[r²SCAN + spin-orbit coupling] RbNa2LaBr6 in R3: r2SCAN gap with the coupling = 4.19 eV
[r²SCAN + spin-orbit coupling] triclinic SnBSe3 in P1: r2SCAN gap with the coupling = 0.88 eV
[r²SCAN + spin-orbit coupling] BaSr3Bi4O12 in P1: r2SCAN gap with the coupling = 0.54 eV
[r²SCAN + spin-orbit coupling] monoclinic KHBr3 in P21/c: r2SCAN gap with the coupling = 0.00 eV
[r²SCAN + spin-orbit coupling] trigonal PbHgCdF6 in P-31c: r2SCAN gap with the coupling = 2.77 eV
[r²SCAN + spin-orbit coupling] triclinic niobium oxynitride in P1: r2SCAN gap with the coupling = 1.88 eV; vs experimental value: NbON (P21/c): band gap 2.1 eV (film)
[r²SCAN + spin-orbit coupling] Ta3TeBr7 in Cm: r2SCAN gap with the coupling = 0.88 eV
[r²SCAN + spin-orbit coupling] orthorhombic RbBa2PaS5 in Immm: r2SCAN gap with the coupling = 1.63 eV
[r²SCAN + spin-orbit coupling] AgPdO2 in C2/m: r2SCAN gap with the coupling = 0.43 eV
[r²SCAN + spin-orbit coupling] orthorhombic Na2LiAuSe2 in Ibam: r2SCAN gap with the coupling = 2.46 eV
[r²SCAN + spin-orbit coupling] monoclinic HgTeI in C2/m: r2SCAN gap with the coupling = 0.87 eV
[r²SCAN + spin-orbit coupling] Cu3In3SiSe8 in P-4: r2SCAN gap with the coupling = 0.67 eV
[r²SCAN + spin-orbit coupling] cubic Rb2LiIrF6 in Fm-3m: r2SCAN gap with the coupling = 2.59 eV
[r²SCAN + spin-orbit coupling] trigonal K3HCl2 in P-3m1: r2SCAN gap with the coupling = 4.24 eV
[r²SCAN + spin-orbit coupling] monoclinic Cs2CeCl4F2 in C2/m: r2SCAN gap with the coupling = 1.93 eV
[r²SCAN + spin-orbit coupling] tetragonal Cs5CuO2Se in P4/mmm: r2SCAN gap with the coupling = 1.05 eV
[r²SCAN + spin-orbit coupling] triclinic C9H15N5O3 in P-1: r2SCAN gap with the coupling = 1.73 eV
[r²SCAN + spin-orbit coupling] trigonal TlAgTiBr6 in P312: r2SCAN gap with the coupling = 0.77 eV
[r²SCAN + spin-orbit coupling] orthorhombic C5H4BrNO in Pna21: r2SCAN gap with the coupling = 3.62 eV
[r²SCAN + spin-orbit coupling] Ca2ThH8 in Immm: r2SCAN gap with the coupling = 1.93 eV
[r²SCAN + spin-orbit coupling] tetragonal Mg(ClO2)2·6H2O in P42/nmc: r2SCAN gap with the coupling = 3.77 eV
[r²SCAN + spin-orbit coupling] triclinic Ag(C2H6N2S)(CN) in P-1: r2SCAN gap with the coupling = 3.41 eV
[r²SCAN + spin-orbit coupling] monoclinic CsRe3S4Br2 in P21/c: r2SCAN gap with the coupling = 1.96 eV
[r²SCAN + spin-orbit coupling] orthorhombic Cs2NiMoSe4 in Fddd: r2SCAN gap with the coupling = 0.68 eV